Simulation summary

1. chalcopyrite copper aluminium ditelluride (CuAlTe2), element: Te: PBEsol, harmonic top-to-bottom frequency ratio of the lowest-lying gap in the PBEsol phonon spectrum (1 when there is no gap) 1.06, phonon zero-point energy (ZPE) with the PBEsol functional 29.5 meV/atom, S$_{vib}$ (298 K, PBEsol) 149.6 J/(mol K), normalized first moment of the Te partial phonon DOS (PBEsol) 115 cm-1, mean force constant of Te (PBEsol) 132 N/m, PBEsol rms displacement of Te along one axis at 0 K 0.0397 angstrom
2. IrTe2 (P-3m1): PBEsol with the coupling to phonons Sommerfeld coefficient 7.22 mJ/(mol K²) [expt.: IrTe2 (C2/m): Sommerfeld coefficient 1.8 mJ/(mol K²) (at low temperatures, from the heat capacity, on a polycrystal)]
3. ZrAsP (P4/nmm): a learned potential, harmonic, on a structure that the potential relaxed and DFT didn't upper edge divided by lower edge of the lowest-frequency gap in the phonon spectrum computed with a machine-learning force field (1 without a gap) 1.12, E$_{ZP}$ (ML potential) 38.2 meV/atom, MLIP vibrational entropy S$_{vib}$ at 298 K 84.0 J/(mol K)
4. PrB$_{2}$C$_{2}$ (I4/mcm, tetragonal): PBEsol, quasi-harmonic to first order, at constant pressure heat capacity at constant pressure at 300 K by PBEsol 73.0 J/(mol K)
5. Dy$_{4}$Pd$_{5}$Bi$_{4}$ (P$\bar{4}$3m, cubic): a learned potential, quasi-harmonic to first order, at constant pressure, on a structure that the potential relaxed and DFT didn't C$_{p}$ at 300 K (MLIP) 326 J/(mol K)
6. Ca$_{2}$OsH$_{6}$ (Fm$\bar{3}$m, cubic): PBEsol, quasi-harmonic to first order, at constant pressure heat capacity at constant pressure at 300 K by PBEsol 117.0 J/(mol K)
7. K$_{4}$ZnP$_{2}$ (R$\bar{3}$m, rhombohedral): PBEsol mean linear thermal expansivity at 300 K 25.93 ppm/°C, α$_{⊥c}$(300 K) 33.45 ppm/°C, linear thermal expansivity along c at 300 K 10.89 ppm/°C, mode-averaged Grüneisen parameter at T = 300 K 1.197, isobaric heat capacity at 300 K 171.64 J/(mol K), S(298.15 K) 287.84 J/(mol K)
8. zinc aluminum sulfide (ZnAl2S4) (I$\bar{4}$, tetragonal): r2SCAN, harmonic upper edge divided by lower edge of the lowest-frequency gap in the r2SCAN phonon spectrum (set to 1 without a gap) 1.13, zero-point energy (r2SCAN) 49.9 meV/atom, entropy of lattice vibrations at 298 K at the r2SCAN level 171.5 J/(mol K)
9. TiAlRu$_{2}$ (P4/mmm, tetragonal): PBEsol S(298.15 K) 104.28 J/(mol K)
10. HfNb4SnC4 (R-3m): PBEsol, quasi-harmonic to first order, at constant pressure heat capacity at constant pressure at 300 K by PBEsol 196 J/(mol K)
11. NaInSe2 (R-3m): PET-OMAD-S (machine-learned potential) lowest zone-centre optic mode frequency (negative when imaginary) 92.90 cm-1, mean linear thermal expansivity at 300 K 19.01 ppm/°C, α$_{⊥c}$(300 K) 18.74 ppm/°C, linear thermal expansivity along c at 300 K 19.55 ppm/°C, mode-averaged Grüneisen parameter at T = 300 K 1.334, isobaric heat capacity at 300 K 98.88 J/(mol K)
12. Ca$_{2}$PI (R$\bar{3}$m, rhombohedral): PBEsol S(298.15 K) 144.36 J/(mol K)
13. magnesium thioaluminate (MgAl2S4) (Pc, monoclinic): PET-MAD, harmonic, on a structure that the potential relaxed and DFT didn't upper edge divided by lower edge of the lowest-frequency gap in the phonon spectrum computed with a machine-learning force field (1 without a gap) 1.13, E$_{ZP}$ (ML potential) 51.1 meV/atom, MLIP vibrational entropy S$_{vib}$ at 298 K 167.3 J/(mol K)
14. rhombohedral CeCo6Ni6B6 (R-3m, no. 166): PBEsol, quasi-harmonic to first order, at constant pressure, with the electrons' part, if any heat capacity at constant pressure at 300 K by PBEsol 399 J/(mol K)
15. Na$_{4}$MoO$_{5}$ (P$\bar{1}$, triclinic): PET-MAD, harmonic (on a structure that the potential relaxed and DFT didn't) upper edge divided by lower edge of the lowest-frequency gap in the phonon spectrum computed with a machine-learning force field (1 without a gap) 1.03, E$_{ZP}$ (ML potential) 59.9 meV/atom, MLIP vibrational entropy S$_{vib}$ at 298 K 211 J/(mol K), lattice specific heat C$_{v}$ at 298 K (harmonic phonons, ML potential) 200 J/(mol K)
16. half-Heusler lithium zinc arsenide (LiZnAs) (F$\bar{4}$3m, cubic): PET-OMAD-S (machine-learned potential) lowest zone-centre optic mode frequency (negative when imaginary) 183.0 cm-1, mean linear thermal expansivity at 300 K 17.45 ppm/°C, mode-averaged Grüneisen parameter at T = 300 K 1.371, isobaric heat capacity at 300 K 69.48 J/(mol K), S(298.15 K) 90.12 J/(mol K)
17. ordered CuI$_{0.25}$Br$_{0.75}$ (P$\bar{4}$3m, cubic): PBEsol mean linear thermal expansivity at 300 K 12.27 ppm/°C, mode-averaged Grüneisen parameter at T = 300 K 1.108, isobaric heat capacity at 300 K 49.00 J/(mol K), S(298.15 K) 88.40 J/(mol K), optical anisotropy Δn (n$_{e}$ − n$_{o}$) 0.000
18. NaCa$_{3}$SbO$_{6}$ (R$\bar{3}$c, rhombohedral): PBEsol, quasi-harmonic to first order, at constant pressure, with the electrons' part, if any heat capacity at constant pressure at 300 K by PBEsol 228 J/(mol K)
19. calcite-type cadmium(II) carbonate (CdCO3): PBEsol lowest zone-centre optic mode frequency (negative when imaginary) 89.09 cm-1, mean linear thermal expansivity at 300 K 8.276 ppm/°C, mode-averaged Grüneisen parameter at T = 300 K 1.013, isobaric heat capacity at 300 K 81.85 J/(mol K), S(298.15 K) 98.05 J/(mol K) [expt.: linear thermal expansion coefficient 18.98 10⁻⁶/K (calcite type, along c, 298 K), heat capacity 82.39 J/(mol K) (G0_2 (calcite type), 298.15 K), standard entropy 105 J/(mol K) (298 K)]
20. half-Heusler MgAuSn (F-43m): PBEsol, harmonic, at constant volume harmonic lattice specific heat at 298 K computed with the PBEsol functional 71.7 J/(mol K)
21. anhydrous magnesium chloride (MgCl2) (Pnnm, orthorhombic): a learned potential, harmonic, on a structure that the potential relaxed and DFT didn't upper edge divided by lower edge of the lowest-frequency gap in the phonon spectrum computed with a machine-learning force field (1 without a gap) 1, E$_{ZP}$ (ML potential) 36.8 meV/atom, MLIP vibrational entropy S$_{vib}$ at 298 K 89.4 J/(mol K) [expt.: MgCl2 (R-3m): standard entropy 90 J/(mol K) (298 K)]
22. Nd$_{2}$ThN$_{3}$ (Immm, orthorhombic): PBEsol, quasi-harmonic to first order, at constant pressure, with the electrons' part, if any heat capacity at constant pressure at 300 K by PBEsol 135.0 J/(mol K)
23. Na$_{2}$Pd$_{2}$Sn (P$\bar{3}$m1, trigonal): PBEsol, harmonic top-to-bottom frequency ratio of the lowest-lying gap in the PBEsol phonon spectrum (1 when there is no gap) 1, phonon zero-point energy (ZPE) with the PBEsol functional 23.4 meV/atom, S$_{vib}$ (298 K, PBEsol) 206.5 J/(mol K), harmonic lattice specific heat at 298 K computed with the PBEsol functional 120.5 J/(mol K)
24. NiRuAl2 (P4/mmm): PBEsol S(298.15 K) 98.56 J/(mol K)